{"compound": "cubic BAs", "space_group": "F-43m", "system": "(111) biaxial strain, ε = -1.6%", "method": "GGA-PBEsol", "hole eff. mass (directional harmonic avg.) [mₑ]": 0.239, "Voigt–Reuss–Hill shear modulus [GPa]": 134.4, "Young's modulus (Voigt–Reuss–Hill average) [GPa]": 313.7, "total energy per atom referenced to zero strain [meV per atom]": 8.425, "direction-averaged in-plane stress σip (positive for tension) [GPa]": -6.366, "measured": "unstrained BAs (cubic, F-43m): Young's modulus = 388 GPa (single crystal); unstrained BAs (zinc blende, F-43m): shear modulus = 128 GPa (single crystal, from measured elastic constants)"}
{"compound": "cubic AlP", "system": "(001) biaxial strain, ε = +1.5%", "method": "LDA (VWN)", "hole eff. mass (directional harmonic avg.) [mₑ]": 0.331}
{"compound": "AuBS2", "space_group": "P3m1", "method": "r²SCAN", "hole eff. mass (directional harmonic avg.) [mₑ]": 0.735}
{"compound": "YScGaN3", "space_group": "P3m1", "system": "(0001) biaxial strain, ε = -1.5%", "method": "rVV10", "hole eff. mass (directional harmonic avg.) [mₑ]": 0.616}
{"compound": "Bi2O2Se", "space_group": "I4/mmm", "system": "(001) biaxial strain, ε = +1.5%", "method": "PBE+D4", "hole eff. mass (directional harmonic avg.) [mₑ]": 0.475, "total energy per atom referenced to zero strain [meV per atom]": 5.070, "direction-averaged in-plane stress σip (positive for tension) [GPa]": 2.847, "measured": "unstrained Bi2O2Se (I4/mmm): hole mass = 2.41 m_e (single crystal, longitudinal, ARPES)"}
{"compound": "BeZnS2", "space_group": "P3m1", "system": "+1% uniaxial strain along [0001]", "method": "r²SCAN", "hole eff. mass (directional harmonic avg.) [mₑ]": 0.567}
{"compound": "Cs2Se", "space_group": "P63/mmc", "system": "at 0.5 gigapascals", "method": "GLLB-SC", "hole eff. mass (directional harmonic avg.) [mₑ]": 1.138}
{"compound": "CdZnS2", "space_group": "P-4m2", "method": "BLYP", "hole eff. mass (directional harmonic avg.) [mₑ]": 0.315}